Simulation summary

RPBE predicts that tetragonal cesium silver titanium sulfide (Cs2Ag2TiS4) (P4_2/mcm, No. 132) has an a-axis length of 6.251 angstrom and a c-axis length of 14.459 angstrom. In the lab, Cs2Ag2TiS4 (P42/mcm) shows a = 6.024, c = 13.566 Å (153 K, X-ray diffraction). HSE06 predicts that rhombohedral B5PAsSb3 (R3m, No. 160) has an a-axis length of 3.542 angstrom, a c-axis length of 43.44 angstrom, a theoretical density of 5.544 g/cc, an average nearest-neighbour interatomic distance of 2.106 angstrom, a smallest first-neighbour distance of boron of 1.937 angstrom and a first-shell B bond distance (max.) of 2.278 angstrom.